DFT results

crystal & symmetry & case & theory & remark & result & lab value \\
\hline
RbLaS2 & R-3m & - & HSEsol & - & theoretical band gap 3.37 eV & RbLaS2 (R-3m): optical gap 3.84 eV (at room temperature, from photoluminescence excitation spectra, on an Eu-doped single crystal) \\
Gd2LuRhS6 & P21/c & - & r2SCAN meta-GGA & - & density 6.26 g/cm³; energy above competing phases 67 meV/atom; cohesive energy 5.40 eV/atom & - \\
W$_2$MoSi$_6$ & C222, orthorhombic & (001) facet, 6.6 Å thick film & DFT-LDA & - & work function 4.58 eV & - \\
UO$_2$(OH)$_2$·H$_2$O & Cm, monoclinic & - & r2SCAN+rVV10 & - & density 4.59 g/cm³; cohesive energy 4.84 eV/atom & UO3(H2O)2 (schoepite, Pbca): density 4.83 g/cm³ (X-ray density from cell) \\
LiH$_6$AsO$_6$ & P3, trigonal & - & r2SCAN+rVV10 & - & density 3.09 g/cm³; energy above competing phases 18 meV/atom; cohesive energy 3.86 eV/atom & - \\
ScMnBi$_2$ & P$\bar{6}$m2, hexagonal & - & r2SCAN meta-GGA & the magnetic order is undecided & largest atomic moment 4.11 μB; magnetisation 0.43 T; size of the spin polarisation at Fermi level 10 %; lead of parallel spins over the best other order 4 meV per magnetic atom & - \\
C15 TaV$_2$ & Fd$\bar{3}$m, cubic & - & DFT (PBE) & - & volume 15.1 Å³ per atom & volume 15.29 Å³/atom (diffraction) \\
KCo2F6 & P42/mmc & - & r2SCAN+U & - & density 3.64 g/cm³; energy above competing phases 35 meV/atom & - \\
CuSi$_2$P$_3$ & Cc, monoclinic & - & r2SCAN meta-GGA & - & energy of formation -0.27 eV per atom & - \\
Sr$_2$TiSnO$_6$ & P2$_1$/c, monoclinic & - & r2SCAN meta-GGA & - & volume 12.6 Å³ per atom & - \\
Ca$_2$Mn$_3$O$_8$ & C2/m, monoclinic & - & r2SCAN+rVV10 & - & density 4.20 g/cm³; energy above competing phases -26 meV/atom; cohesive energy 5.47 eV/atom & - \\
NaRaF$_3$ & R$\bar{3}$c, rhombohedral & - & r2SCAN+rVV10 & - & net moment 0.00 μB per atom & - \\
cubic Laves phase LaAl$_2$ & - & - & r2SCAN meta-GGA & - & density of states within about 0.2 eV of the Fermi level 0.582 states/eV per atom; Drude plasma energy (mean over directions) 3.787 eV; resistivity times mean free path, ρλ (mean over directions) 16.45 10⁻¹⁶ Ω m² & - \\
Li2CuGe & Fm-3m & - & r2SCAN meta-GGA & - & net moment 0.00 μB per atom & - \\
U$_2$Ga$_2$Te & R$\bar{3}$m, rhombohedral & - & DFT (PBE) & - & density 10.03 g/cm³; energy above competing phases 103 meV/atom; cohesive energy 4.29 eV/atom; states at Fermi level 1.41 per eV per atom & - \\
Y$_2$AsO$_4$(N$_3$) & P$\bar{1}$, triclinic & - & r2SCAN+rVV10 & - & density 4.19 g/cm³; energy above competing phases 241 meV/atom; cohesive energy 5.74 eV/atom & - \\
ThSiTe & P4/nmm & - & r2SCAN+rVV10 & - & density 8.02 g/cm³; energy above competing phases 68 meV/atom; cohesive energy 5.54 eV/atom; states at Fermi level 0.19 per eV per atom & density 7.97 g/cm³ (tetragonal, powder, directly measured) \\
Hf$_3$BPb & Pm$\bar{3}$m, cubic & - & DFT (PBEsol) & - & Poisson's ratio (Hill average) 0.264; longitudinal speed of sound in a polycrystal 4.146 km/s; transverse speed of sound in a polycrystal 2.349 km/s; elastic Debye temperature 291.1 K & - \\
Si(BO$_3$)Cl & Pc, monoclinic & - & vdW-DF-cx & - & density 2.05 g/cm³ & - \\
LaAuSb$_2$ & P4/nmm, tetragonal & - & DFT (PBEsol) & - & bulk modulus 75 GPa & - \\
Sc$_2$Fe$_3$Co & R$\bar{3}$m, rhombohedral & - & r2SCAN meta-GGA & - & energy of formation -0.25 eV per atom & - \\
TaWN & P3m1, trigonal & - & DFT (PBE) & - & resistivity times mean free path, ρλ (in the basal plane) 7.075 10⁻¹⁶ Ω m²; resistivity times mean free path, ρλ (along c) 5.628 10⁻¹⁶ Ω m² & - \\
CsKSe & P4/nmm & - & HSE06 hybrid DFT & - & net moment 0.00 μB per atom & - \\
sphalerite ZnTe & - & - & DFT (PBE) & - & theoretical band gap 1.28 eV & band gap 2.3 eV (300 K) \\